formula	symmetry	case	method	remark	calculated band gap [eV]	observed
FeCoNi₃	I4mm	(100)-oriented surface, 7.4 Å film	HSE06	-	0.00	-
C₄H₁₀F₄SiS₂	P2₁/c	-	GW (G0W0@r2SCAN)	-	8.49	-
NaLuSiO4	Pnma	-	HSE06	-	6.08	-
LiCrTe₂	P3̄m1	-	PBEsol+SOC	-	0.00	-
Li₂AgUSe₄	P2/m	-	HSE06	-	0.00	-
Y3GaO6	Cmc21	+2.4% uniaxial strain along [100]	mBJ	-	5.77	unstrained Y3GaO6 (Cmc21): band gap = 5.49 eV (powder, UV-visible absorption)
In₁₄SnSb	Amm2	-	r2SCAN	-	0.00	-
Ba₂GeSe₄	P2₁/m	-	r2SCANh	-	2.46	-
Cs₂ThF₆	Immm	-	r2SCAN	-	7.28	-
InS (indium(II) sulfide)	Pnnm	-	HSE06	-	2.20	band gap = 2.07 eV (orthorhombic, 4.2 K)
AgPdF₄	I4/mcm	-	HSE06	-	0.85	-
HgZn₃Te₄	I4̄2m	-	HSE06	-	1.63	-
YCoBr	P3̄m1	-	HSE06	-	0.00	-
BaMgZnBi2	P3m1	-	HSE06	-	0.00	-
HfAuAl	P6₃/mmc	-	SCAN	-	0.00	-
K3Mg2CdH9	P-3m1	-	HSE06	-	2.08	-
CuGaMoO₅	Pca2₁	-	r2SCAN	-	1.41	-
LaSb₂ (lanthanum diantimonide)	Cmmm	on the lattice of LaBi2	r2SCAN-L	-	0.00	unstrained LaSb2 (Cmce): band gap = 0 eV (a metal, no gap)
FeScO₂Br₂	Pmm2	-	HSE06	-	2.80	-
Co₇Ni₅	Pmm2	-	r2SCAN	-	0.00	-
Ba₂BiNbO₆	C2/m	no spin	HSE06	-	3.11	Ba2BiNbO6 (double perovskite, R-3): band gap = 2.8 eV (film, 300 K, UV-vis-NIR absorption)
PoSe₂	C2/m	-	rVV10	doubtful: the gap is so narrow that the bands may be crossed or inverted	0.13	-
Fe₄O₃F₅	Imm2	-	r2SCAN+U	-	1.05	-
Cd₂P₃Cl	C2/c	-	HSE06	-	1.91	band gap = 1.87 eV (powder)
Rb₂Mg₂PSb	P4mm	-	evGW0@PBEsol	-	2.04	-
Fr₂EuH₄	I4/mmm	-	HSE06	-	1.84	-
Ge₂Y₂S₅	P3̄m1	-	DD-r2SCANH	-	1.51	-
MgNb₄Se₈	C2/m	-	HSE06	-	0.28	-
CeMgPdGe2	I-4m2	-	HSE06	-	0.00	-
UBi₂ (uranium dibismuthide)	P4/nmm	-	HSE06	-	0.00	band gap = 0 eV (a metal, no gap)
Ta₇Ni₆	R3̄m	(101̄1)-oriented surface, 8.3 Å film	HSE06	-	0.00	-
AsTe₃	P4/mmm	-	HSE06	-	0.00	-